First-principles data

compound; space group; system; experiment; theory; result
HfYb2H8; Imm2, orthorhombic; -; -; r2SCAN shifted to the HSE06 gap; "long-wavelength limit of the optical refractive index n∞ 3.24; electronic contribution to the dielectric constant 10.5; refractive index at a wavelength of 589 nm 3.99; Δn (long-wavelength limit) 0.277; birefringence (λ = 589 nm) 0.319; E_onset (direct absorption, α = 1/μm) 1.49 eV"
Al3LaO6; C2/c, monoclinic; valence-band holes; -; r2SCAN with spin–orbit coupling; "highest power factor normalised by the relaxation time at room temperature 8.6 ×10¹⁰ W/(m K² s); highest power factor normalised by the relaxation time at 600 K 12 ×10¹⁰ W/(m K² s); highest power factor normalised by the relaxation time at 900 K 14 ×10¹⁰ W/(m K² s)"
ordered Ba0.5Ca0.5F; R-3m, rhombohedral; -; -; r2SCAN; "rms vibrational amplitude of barium in the c direction at 298 K 0.123 angstrom; Ba RMS displacement ⊥ c at 298 K 0.101 angstrom; rms vibrational amplitude of calcium in the c direction at 298 K 0.099 angstrom; Ca RMS displacement ⊥ c at 298 K 0.140 angstrom; rms vibrational amplitude of fluorine in the c direction at 298 K 0.111 angstrom; F RMS displacement ⊥ c at 298 K 0.127 angstrom"
MgMoN2; P63/mmc; -; -; r2SCAN; "11 component of the elastic stiffness tensor in Voigt notation 573 GPa; 12 component of the elastic stiffness tensor in Voigt notation 167 GPa; 13 component of the elastic stiffness tensor in Voigt notation 87.4 GPa; 33 component of the elastic stiffness tensor in Voigt notation 554 GPa; 44 component of the elastic stiffness tensor in Voigt notation 181 GPa"
tristrontium silicate; I4/mcm, tetragonal; conduction-band electrons; -; r2SCAN with spin–orbit coupling; "S (300 K, doping 1e+18 cm⁻³) -409 uV/K; S (300 K, doping 1e+19 cm⁻³) -228 uV/K; S (300 K, doping 1e+20 cm⁻³) -127 uV/K; S (300 K, doping 1e+21 cm⁻³) -62 uV/K"
cobalt disilicide; I4/mcm, tetragonal; -; CoSi2 (Fm-3m): volume = 12.87 Å³/atom (diffraction); TM; mean atomic volume 11.7 Å³ per atom
ordered Mg0.5Hg0.5Se; Pm, monoclinic; -; -; HSE06; mean atomic volume 27.8 Å³ per atom
TaV2C2; C2/c, monoclinic; fixed Zr2TaC2 cell; -; WC; magnetic moment 0.16 μ_B/atom